The random-alloy phase of Mn₀.₂₅Mg₀.₇₅Se in P6₃mc, #186 was studied in r2SCAN+rVV10, where its mean atomic volume equals 26 Å³/atom.
Within r2SCAN+D3(BJ)-ATM, F1 H1 O1 Zn1 in Pmn2₁, #31 is found to have a mean atomic volume of 9 Å³/atom. Experimentally, F1 H1 O1 Zn1 (Pnma) has a volume of 9.38 Å³/atom (diffraction).
Within r2SCAN meta-GGA, Y3Mg2NbN6 in C2/m is found to have a mean atomic volume of 13 Å³/atom.
Within r2SCAN+U, Ba2Cu3RhF12 in R-3m is found to have a mean atomic volume of 15 Å³/atom.